Calculated properties

- Li6Po2Se (space group I4/mmm): r2SCAN cell volume per atom 22.6 Å^3/atom
- Nb₂Si₃C₅ (space group I4̄m2): PBEsol cell volume per atom 11.8 Å^3/atom
- YIrSbO (space group P4/nmm): r2SCAN cell volume per atom 18.4 Å^3/atom
- C15 HfNi2 (space group Fd-3m): r2SCAN cell volume per atom 13.5 Å^3/atom; vs experiment: volume 13.72 Å³/atom (diffraction)
- Cr₅Rh₆Pd (space group Immm): r2SCAN cell volume per atom 13.7 Å^3/atom
- Fe₄NiGe₂ (space group R3̄m): r2SCAN cell volume per atom 12.2 Å^3/atom
- Ca₂Pd₃Cu (space group R3̄m): r2SCAN cell volume per atom 18.2 Å^3/atom
- In₂GaAl₂As₅ (space group Imm2): r2SCAN cell volume per atom 25.0 Å^3/atom